Simulation summary

1. bismuth scandium oxide (BiScO$_3$) in Pna2$_1$, No. 33: r²SCAN theoretical minimum direct band gap 3.62 eV
2. potassium copper oxide KCu$_3$O$_4$ in P4/mmm, No. 123: r²SCAN theoretical minimum direct band gap 1.08 eV
3. Cu2CdGeSe2S2 in C2: HSE06 theoretical minimum direct band gap 1.20 eV, bandgap calculated with spin–orbit coupling (SOC) 1.19 eV
4. MgB$_2$S$_4$ in P2$_1$/c, No. 14: r²SCAN theoretical minimum direct band gap 3.40 eV
5. silver scandium tin sulfide AgScSnS$_3$ in Pnma, No. 62: HSE06 theoretical minimum direct band gap 2.03 eV, bandgap calculated with spin–orbit coupling (SOC) 2.02 eV, theoretical minimum vertical band gap in the presence of SOC 2.02 eV
6. FER-type zeolite silicon(IV) oxide in Immm, No. 71: HSE06 theoretical minimum direct band gap 7.48 eV, bandgap calculated with spin–orbit coupling (SOC) 7.48 eV; vs experiment: SiO2 (P42/mnm): optical gap = 8.75 eV (single crystal, 290 K, optical absorption threshold); SiO2 (α-quartz, P3121): band gap = 8.9 eV
7. Hg$_3$SnSe$_2$F$_6$ in P-3m1, No. 164: HSE06 theoretical minimum direct band gap 3.87 eV, bandgap calculated with spin–orbit coupling (SOC) 3.53 eV, theoretical minimum vertical band gap in the presence of SOC 3.90 eV
8. barium strontium cobalt oxide BaSrCoO$_4$ in P2$_1$/m, No. 11: HSE06 theoretical minimum direct band gap 3.31 eV
9. Rb$_2$BO$_3$ in P6$_3$/mmc, No. 194: r²SCAN theoretical minimum direct band gap 1.27 eV
10. barium strontium molybdenum oxide Ba$_2$SrMoO$_6$ in C2/m, No. 12: GW (G0W0 from r2SCAN) theoretical minimum direct band gap 4.08 eV, VBM quasiparticle weight Z 0.74, QP weight at the CBM 0.78, bandgap calculated with spin–orbit coupling (SOC) 3.95 eV, theoretical minimum vertical band gap in the presence of SOC 4.08 eV
11. La3BiO6 in I213: HSE06 theoretical minimum direct band gap 3.88 eV
12. Rb3Ni2PaO6 in C2/m: r2SCAN+U theoretical minimum direct band gap 3.37 eV, bandgap calculated with spin–orbit coupling (SOC) 3.09 eV
13. indium iridium oxide In$_2$IrO$_6$ in Pnnm, No. 58: r²SCAN theoretical minimum direct band gap 0.52 eV, bandgap calculated with spin–orbit coupling (SOC) 0.49 eV
14. dysprosium erbium silver telluride DyErAg$_2$Te$_4$ in Cmm2, No. 35: HSE06 (remark: 4f levels left out) theoretical minimum direct band gap 1.45 eV, bandgap calculated with spin–orbit coupling (SOC) 1.34 eV, theoretical minimum vertical band gap in the presence of SOC 1.38 eV
15. iron titanium sulfide FeTi$_3$S$_6$ in P-31c, No. 163: HSE06 theoretical minimum direct band gap 1.07 eV
16. strontium bismuth gallium oxide Sr$_3$BiGaO$_6$ in P2$_1$/c, No. 14: HSE06 theoretical minimum direct band gap 3.79 eV, bandgap calculated with spin–orbit coupling (SOC) 3.25 eV, theoretical minimum vertical band gap in the presence of SOC 3.55 eV
17. barium cerium zirconium oxide Ba$_2$CeZrO$_6$ in R-3, No. 148: HSE06 theoretical minimum direct band gap 4.27 eV
18. rubidium copper manganese telluride RbCuMnTe$_2$ in I-4m2, No. 119: HSE06 theoretical minimum direct band gap 2.60 eV, bandgap calculated with spin–orbit coupling (SOC) 2.43 eV
19. Pb2TcBr8 in C2/m: HSE06 theoretical minimum direct band gap 2.24 eV
20. C14H32I4P2Se2 in P-1: HSE06 theoretical minimum direct band gap 2.70 eV, bandgap calculated with spin–orbit coupling (SOC) 2.60 eV, theoretical minimum vertical band gap in the presence of SOC 2.60 eV
21. FeMoSi2N4F2 in Cm: HSE06 theoretical minimum direct band gap 0.70 eV
22. C12H10Li2O6 in C2/c: HSE06 theoretical minimum direct band gap 3.14 eV, bandgap calculated with spin–orbit coupling (SOC) 3.14 eV
23. K3TlNp2Se6 in C2/m: r2SCAN+rVV10 theoretical minimum direct band gap 0.66 eV
24. Pb$_6$B$_{10}$O$_{21}$ in P-1, No. 2: HSE06 theoretical minimum direct band gap 4.81 eV, bandgap calculated with spin–orbit coupling (SOC) 4.14 eV, theoretical minimum vertical band gap in the presence of SOC 4.59 eV
25. NaSn2VCl8 in P2/m: HSE06 theoretical minimum direct band gap 2.09 eV, bandgap calculated with spin–orbit coupling (SOC) 2.07 eV
26. LiCeSn2Br8 in P2/m: HSE06 theoretical minimum direct band gap 3.39 eV
27. K$_5$Nb(CN)$_8$ in I-4, No. 82: HSE06 theoretical minimum direct band gap 2.72 eV, bandgap calculated with spin–orbit coupling (SOC) 2.67 eV
28. strontium copper ruthenium oxide SrCuRuO$_5$ in C2/c, No. 15: HSE06 theoretical minimum direct band gap 0.69 eV
29. Hg$_2$Nb$_2$O$_7$ pyrochlore: HSE06 theoretical minimum direct band gap 2.65 eV, crystal density 8.13 g/cm3, decomposition energy ΔE$_d$ (compound minus competing phases) 4 meV per atom
30. Nd$_4$OS$_4$Cl$_2$ in Cmc2$_1$, No. 36: HSE06 (remark: 4f levels left out) theoretical minimum direct band gap 3.79 eV, bandgap calculated with spin–orbit coupling (SOC) 3.77 eV
31. aluminium monotelluride (AlTe) in P6$_3$/mmc, No. 194: HSE06 theoretical minimum direct band gap 2.47 eV
32. Ti$_3$GeO$_8$ in C222, No. 21: HSE06 theoretical minimum direct band gap 3.96 eV, bandgap calculated with spin–orbit coupling (SOC) 3.96 eV